Calculated properties

the ReSrO3(100) surface (space group #12) (thickness t = 12.3 Å) was studied in HSEsol+SOC, where its calculated smallest direct gap equals 1.742 eV.
AlGaHgSeTe3 (space group #1) was studied in mBEEF, where its calculated smallest direct gap equals 1.435 eV.
Within HSE12, LuYCs2S4 (space group #164) (with the lattice vectors of Cs2LaLuS4) is found to have a calculated smallest direct gap of 4.212 eV.
Within PBEsol, Ba2SbNbO6 (space group #12) is found to have a calculated smallest direct gap of 1.238 eV.
Within LDA, ordered CaS0.8Se0.2 (space group #12) (applied [001]–[010] shear of +2.25%) is found to have a calculated smallest direct gap of 2.631 eV.
Within WC, NaZnAsO4 (space group I-4) is found to have a calculated smallest direct gap of 3.224 eV.
Within TPSS, ordered Mg0.625Hg0.375S (space group #156) is found to have a calculated smallest direct gap of 0.881 eV.
Within HSE06, AlGeP (space group #160) (with the lattice vectors of AlSiP) is found to have a calculated smallest direct gap of 1.997 eV.
Within PBEsol, β-BeO (+4.5% biaxial strain parallel to (110), zero out-of-plane strain) is found to have a calculated smallest direct gap of 6.175 eV. As measured, unstrained BeO (wurtzite, P63mc) has a band gap of 10.6 eV.
Within HSE12, AgLiC2 (space group #187) ((0001) plane strained biaxially by +1.5%) is found to have a calculated smallest direct gap of 3.805 eV and a hole mass (harmonic mean over directions) of 1.260 m_e.
Li2GeSe2Te (space group #44) was studied in HSE06, where its calculated smallest direct gap equals 2.057 eV.
Within HSE06, PbSrNa2I6 (space group #146) is found to have a calculated smallest direct gap of 4.236 eV and a hole mass (harmonic mean over directions) of 1.756 m_e.
HfZnN2 (space group #166) was studied in GLLB-SC, where its calculated smallest direct gap equals 4.135 eV.
MgCaSbI (space group #166) was studied in LDA, where its calculated smallest direct gap equals 1.969 eV.
Within DSH+SOC, Hg2NCl (space group #194) is found to have a calculated smallest direct gap of 3.724 eV.
Mg2CdZnO4 (space group I-42m) (+1.6% biaxial strain in the (001) plane) was studied in PBE0-1/3, where its calculated smallest direct gap equals 4.449 eV.